First-principles data

| crystal | symmetry | system | functional | result | experiment |
|---|---|---|---|---|---|
| ReAlGe | I4mm | element: Ge | PBEsol, harmonic | edge ratio ν_high/ν_low of the lowest-frequency vibrational band gap calculated with PBEsol (1 if no gap opens) 1.07; ZPE (PBEsol) 41.8 meV atom⁻¹; vibrational contribution to the entropy at T = 298 K from DFT-PBEsol 78.9 J/(mol K); average Ge vibrational frequency (PBEsol) 203 cm-1; mean force constant of Ge (PBEsol) 192 N/m; PBEsol rms displacement of Ge along one axis at 0 K 0.0353 angstrom | - |
| γ-CuI | F-43m | - | PET-OMAD-S (machine-learned potential) | mean linear expansion coefficient α at 300 K 13.14 ppm/K; Grüneisen parameter at 300 K 1.254; heat capacity C_p at 300 K 49.30 J/(mol K); S(298.15 K) 89.74 J/(mol K) | linear thermal expansion coefficient = 19.2 10⁻⁶/K, heat capacity = 52.6 J/(mol K) (sphalerite), standard entropy = 96.6 J/(mol K) (marshite, 298 K) |
| KInTe2 | I4/mcm | - | PBEsol | lowest zone-center optical phonon frequency (negative if imaginary) 46.62 cm-1; mean linear expansion coefficient α at 300 K 27.54 ppm/K; in-plane (⊥ c) coefficient of linear thermal expansion at 300 K 32.28 ppm/K; linear thermal expansivity along c at 300 K 18.07 ppm/K; Grüneisen parameter at 300 K 1.285; heat capacity C_p at 300 K 100.80 J/(mol K) | - |
| β-WB | Cmcm | - | PBEsol with the coupling to phonons | Sommerfeld coefficient 3.19 mJ/(mol K²) | WB (I41/amd): Sommerfeld coefficient = 2.12 mJ/(mol K²) |
| delafossite CuRhO2 | - | - | PBEsol | lowest zone-center optical phonon frequency (negative if imaginary) 137.0 cm-1; mean linear expansion coefficient α at 300 K 3.813 ppm/K; Grüneisen parameter at 300 K 0.749; heat capacity C_p at 300 K 74.68 J/(mol K); S(298.15 K) 79.12 J/(mol K) | - |
| Ir2ZnAl | P4/mmm | element: Zn | PBEsol, harmonic | edge ratio ν_high/ν_low of the lowest-frequency vibrational band gap calculated with PBEsol (1 if no gap opens) 1.15; ZPE (PBEsol) 36.3 meV atom⁻¹; vibrational contribution to the entropy at T = 298 K from DFT-PBEsol 122.4 J/(mol K); average Zn vibrational frequency (PBEsol) 202 cm-1; mean force constant of Zn (PBEsol) 165 N/m; PBEsol rms displacement of Zn along one axis at 0 K 0.0376 angstrom | - |
| ScAuSi | F-43m | - | PET-OMAD-S (machine-learned potential) | lowest zone-center optical phonon frequency (negative if imaginary) 220.1 cm-1; mean linear expansion coefficient α at 300 K 9.025 ppm/K; Grüneisen parameter at 300 K 1.655; heat capacity C_p at 300 K 69.42 J/(mol K); S(298.15 K) 92.79 J/(mol K) | - |
| TlLuMg3S5 | P2/m | - | r²SCAN+rVV10, harmonic, at constant volume | lattice specific heat at 298 K in the harmonic approximation (r2SCAN) 229 J/(mol K) | - |
| NaCl-type LaAs | - | - | PBEsol, quasi-harmonic to first order, at constant pressure | C_p at 300 K (PBEsol) 49.2 J/(mol K) | - |
| SrMg3Ga | P4/nmm | - | PBEsol, harmonic | edge ratio ν_high/ν_low of the lowest-frequency vibrational band gap calculated with PBEsol (1 if no gap opens) 1; ZPE (PBEsol) 28.1 meV atom⁻¹; vibrational contribution to the entropy at T = 298 K from DFT-PBEsol 180.5 J/(mol K); isochoric heat capacity at T = 298 K from harmonic lattice dynamics (DFT-PBEsol) 118.5 J/(mol K) | - |
| ScAlGaN3 | P3m1 | - | PBEsol | heat capacity C_p at 300 K 113.46 J/(mol K); S(298.15 K) 94.62 J/(mol K); direction-averaged n(0) 2.831 | - |
| LiTi3N4 | Cmmm | - | PET-OMAD, quasi-harmonic to first order, at constant pressure (on a structure that the potential relaxed and DFT didn't) | C_p at 300 K (MLIP) 144.0 J/(mol K) | - |
| PtCu3 | Pm-3m | at 4.5 GPa | PET-OMAD-S (machine-learned potential) | lowest zone-center optical phonon frequency (negative if imaginary) 137.8 cm-1; mean linear expansion coefficient α at 300 K 11.16 ppm/K; Grüneisen parameter at 300 K 2.003; heat capacity C_p at 300 K 96.16 J/(mol K); S(298.15 K) 133.96 J/(mol K) | - |
| matlockite-type BaFCl | P4/nmm | - | PBEsol | lowest zone-center optical phonon frequency (negative if imaginary) 80.22 cm-1; mean linear expansion coefficient α at 300 K 21.87 ppm/K; in-plane (⊥ c) coefficient of linear thermal expansion at 300 K 25.93 ppm/K; linear thermal expansivity along c at 300 K 13.74 ppm/K; Grüneisen parameter at 300 K 1.816; heat capacity C_p at 300 K 73.47 J/(mol K) | - |
| Ca2ZnGe | P2_1/m | - | r²SCAN, harmonic | ratio of the frequencies just above and just below the lowest phonon gap in r2SCAN (1 for a gapless spectrum) 1; DFT-r2SCAN zero point energy 26.2 meV atom⁻¹; r2SCAN phonon entropy S_ph(298 K) 146.4 J/(mol K) | - |
| ThNi2Zn3 | P6/mmm | element: Zn | PBEsol, harmonic | edge ratio ν_high/ν_low of the lowest-frequency vibrational band gap calculated with PBEsol (1 if no gap opens) 1; ZPE (PBEsol) 26.6 meV atom⁻¹; vibrational contribution to the entropy at T = 298 K from DFT-PBEsol 219.6 J/(mol K); isochoric heat capacity at T = 298 K from harmonic lattice dynamics (DFT-PBEsol) 143.4 J/(mol K); average Zn vibrational frequency (PBEsol) 160 cm-1; PBEsol rms displacement of Zn along one axis at 298 K 0.082 angstrom | - |
| β-FeB | Pnma | - | PBEsol+DMFT at 600 K with a fixed double counting, paramagnetic | charge gap of the paramagnetic DMFT solution 0.0 eV; DMFT mass enhancement 2.4; Sommerfeld constant per formula unit calculated within DMFT 21.8 mJ/(mol K²); instantaneous local moment from dynamical mean-field theory 1.92 μ_B; local magnetic moment at long times in dynamical mean-field theory 0.9 μ_B | band gap = 0 eV (a metal, no gap), Sommerfeld coefficient = 10.33 mJ/(mol K²) |
| KLaS2 | R-3m | - | PET-OMAD-S (machine-learned potential) | lowest zone-center optical phonon frequency (negative if imaginary) 91.13 cm-1; mean linear expansion coefficient α at 300 K 3.761 ppm/K; Grüneisen parameter at 300 K 0.295; heat capacity C_p at 300 K 95.72 J/(mol K); S(298.15 K) 149.60 J/(mol K) | - |
| NiV2S4 | C2/m | double counting: fixed, kelvin: 600 | PBEsol+DMFT at 600 K with a fixed double counting | magnetic-ion PDOS normalized to the total DOS at the poorer DMFT gap edge (0 when the gap is absent or determined by a wide band) 0.0 %; electronic heat capacity coefficient by DMFT 43.4 mJ/(mol K²) | - |
| DyOF | R-3m | - | PBEsol, harmonic, at constant volume | isochoric heat capacity at T = 298 K from harmonic lattice dynamics (DFT-PBEsol) 62.4 J/(mol K) | - |
| rock salt RbBr | - | - | PBEsol | mean linear expansion coefficient α at 300 K 39.60 ppm/K; Grüneisen parameter at 300 K 1.621; heat capacity C_p at 300 K 52.24 J/(mol K); S(298.15 K) 108.22 J/(mol K) | linear thermal expansion coefficient = 38 10⁻⁶/K (NaCl type), Grüneisen parameter = 1.45 (rock-salt, single crystal, 270 K, from measured expansion, with interpolated compressibility), heat capacity = 52.8 J/(mol K) (fcc, 298 K), standard entropy = 110 J/(mol K) (298.15 K, evaluated compilation) |
| ordered Sc0.5Ga0.5N | R-3m | - | PET-OMAD-S (machine-learned potential) | S(298.15 K) 35.88 J/(mol K) | - |
| RbMgRu4SiAs3 | I4/mmm | - | PBEsol, quasi-harmonic to first order, at constant pressure | C_p at 300 K (PBEsol) 232 J/(mol K) | - |
| ZrNi2Al | Fm-3m | - | PBEsol | lowest zone-center optical phonon frequency (negative if imaginary) 99.58 cm-1; mean linear expansion coefficient α at 300 K 11.15 ppm/K; Grüneisen parameter at 300 K 1.954; heat capacity C_p at 300 K 96.96 J/(mol K); S(298.15 K) 131.60 J/(mol K) | - |